1. Pt2Cu3Al2 (space group R3m): GGA-PBEsol mean density of states in a window of roughly ±0.2 eV centred on E_F 0.424 states/eV per atom
2. orthorhombic Zr3N4: HSE calculated band-gap energy 1.98 eV; vs experimental value: band gap 1.8 eV (optical absorption)
3. Ni7Fe5(312) surface (space group C2/m, No. 12), Ni7Fe5 termination above Ni7Fe5: r²SCAN surface formation energy 2.18 J m-2
4. CNOF5 (space group P1, No. 1): HSE calculated band-gap energy 5.22 eV
5. MnSrLi2Br6 (space group R3, No. 146): r²SCAN+U+rVV10 formation enthalpy -1.75 eV per atom
6. Mo4WNb5 (space group P4/mmm, No. 123): r²SCAN bulk modulus B_0 231 GPa
7. F (space group Cmce, No. 64), under 4 GPa: rVV10 volume per atom 11.1 Å³/atom
8. MgCdSnCl6 (space group P-31c): r²SCAN+rVV10 number of 4d electrons per cadmium atom in filled states 10, occupied Cd 4d band center relative to the valence band maximum -7.56 eV, number of 5s electrons per tin atom in filled states 2.0, occupied Sn 5s band center relative to the valence band maximum -4.43 eV, number of 5p electrons per tin atom in filled states 1.2, number of 3p electrons per chlorine atom in filled states 5.6
9. TlMnPaSe4 (space group P21/m): r²SCAN+rVV10 formation enthalpy -1.07 eV per atom
10. beta-Ga2O3, Al substituting for Ga adjacent to Zr substituting for Ga: HSE complex binding energy for Al_Ga[0] + Zr_Ga[+] -> (Al_Ga-Zr_Ga)[+] (positive means attraction) 0.03 eV
11. AlN, temperature: 300: Boltzmann equation in r²SCAN average κ_L (r2SCAN, 300 K) 336.8 W m⁻¹ K⁻¹, κ_lat along the lowest-conductivity axis (T = 300 K, BTE, r²SCAN) 311.55 W m⁻¹ K⁻¹, ratio of κ_L in the most conductive direction to that in the least conductive at 300 K (Boltzmann transport, r²SCAN) 1.12, r2SCAN Boltzmann-equation mean phonon linewidth relative to frequency at 300 K 0.19 %, Wigner coherence term as a fraction of the total lattice thermal conductivity at 300 K (r2SCAN, Boltzmann transport) 0.03 %; vs experimental value: thermal conductivity 170 W/(m K) (packaging ceramic)
12. Cr3CoMg2S8 (space group R-3m, No. 166): r²SCAN with spin–orbit coupling MCA constant -0.15 MJ/m³, magnetocrystalline anisotropy energy -0.081 meV per magnetic atom
13. zinc-blende BeSe (space group F-43m, No. 216), Ga substituting for Be, in the growth limit that most favours this defect: r²SCAN with HSE06 band edges (remark: further charges may be stable) ΔH_f (E_F = E_VBM + E_g/2) 0.74 eV
14. Sn3MgCa2Te6 (space group C2/m, No. 12): r²SCAN+rVV10 energy above the ground-state hull 62 meV atom⁻¹, atomization energy per atom 3.53 eV per atom, ρ 5.41 g/cm^3, spin-orbit-corrected formation energy per atom -0.881 eV per atom
15. LiSeS7 (space group Cm): r²SCAN+D3(BJ) (remark: without LO-TO splitting) highest-frequency Γ mode without LO–TO splitting 702 1/cm
16. Sn3ZnRu2Mg3 (space group P-62m, No. 189): r²SCAN bare conduction-electron plasma energy E_p 3.70 eV, minimum Drude plasma frequency over polarization directions 3.33 eV, lowest plasmon energy 15.82 eV, solar absorptance of an opaque sample 48 %, VLT (10 nm film) 24 %, spectral width of the hyperbolic regime 0.00 eV
17. Zn2Cu2Ca3P4 (space group P-3m1, No. 164): GGA-PBEsol min. optical phonon freq. at Γ (imag. as negative) 59.65 1/cm
18. La6GeS4 (space group Cmcm, No. 63): r²SCAN+rVV10 minimum La–S interatomic distance 2.86 angstrom, minimum La–Ge interatomic distance 3.05 angstrom
19. Ta2Ca4O9 (space group P2_1/c, No. 14), O vacancy, 4e Wyckoff site, (x, y, z) = (0.2, 0.7, 0.63): r²SCAN with HSE06 band edges N_unpaired (q = +2) 0.00, N_unpaired (q = +1) 1, N_unpaired (q = 0) 0.00, N_unpaired (q = -1) 1
20. AlKTe2 (space group I4/mcm, No. 140): r²SCAN+rVV10 calculated smallest direct gap including spin–orbit coupling (SOC) 2.17 eV
21. Al2TiSr3O9 (space group P-3m1, No. 164), (0001) biaxial strain, ε = -0.5%: MACE-MPA-0 (machine-learned potential) min. optical phonon freq. at Γ (imag. as negative) 107.5 1/cm
22. Ga3AuAg4 (space group I4/mmm, No. 139): r²SCAN calculated band-gap energy 0.00 eV
23. BaHBrCl (space group Pm): HISS+SOC calculated band-gap energy 6.82 eV
24. Li2O (space group P42/mnm), (101) surface, 10.0 Å film: GGA-PBEsol valence band maximum below the vacuum level 4.04 eV
25. Fm-3m SrF2(111) on I4/mmm WSi2(110): r²SCAN+rVV10 (remark: an idealized interface; this method failed its lab check) ion-relaxed inverse interfacial capacitance C_i⁻¹ -1.2 m²/F, relaxed-ion EOT penalty -0.4 angstrom
26. IrTi2 (space group I4/mcm, No. 140): HSE (remark: doubtful: the cell is unstable against strain in DFT) C11 197.6 GPa, C12 228.9 GPa, C13 93.36 GPa, C33 350.7 GPa, C44 59.98 GPa
27. La3Ga5SiO14 (space group P3): r²SCAN root mean square atomic displacement (O, ∥ c, 298 K) 0.102 angstrom, rms displacement of O perpendicular to c at 298 K 0.110 angstrom
28. ScGe (space group Cmcm, No. 63): r²SCAN maximum phonon frequency 276 1/cm, average phonon frequency ⟨ω⟩ 186 1/cm, Θ_D from the first moment of the phonon DOS 357 K, maximum phonon gap width Δω_max 0 1/cm, ZPE 34.7 meV atom⁻¹, isochoric specific heat capacity (298 K) 0.395 kJ/(kg K)
29. MnZnMg14O16 (space group P4/mmm, No. 123): r²SCAN+U hydrostatic pressure coefficient of the energy gap 24.7 meV/GPa, calculated band gap volume deformation potential -4.13 eV, d(log moment)/d(log volume) 0.05, inverse volume compressibility 167 GPa
30. sulfur replacing silicon at the interface between type-B CoSi2(111) and Si(111), 1.95×10¹⁴ atoms/cm²: r²SCAN (remark: the contact is strongly strained; a lone dopant may differ; an idealized interface; this method failed its lab check) site energy when replacing cobalt in the interior of CoSi2, with the main interface site taken as zero 1.67 eV, site energy when replacing silicon in the interior of CoSi2, with the main interface site taken as zero 1.72 eV
31. BaSi2As2 (space group P42mc): r²SCAN Frohlich parameter (hole) 0.46, Fröhlich coupling constant α_e 0.76
32. Ag2Cd2Ga2Te3Se3 (space group C2), gap: G0W0, wavelength: 248, period: 100, width: 30, height: 150: Meep, on r²SCAN with the gap of G₀W₀@r²SCAN extinction ratio of the wire-grid polariser at a wavelength of 248 nm 60.2 dB, WGP transmittance at 248 nm 41 %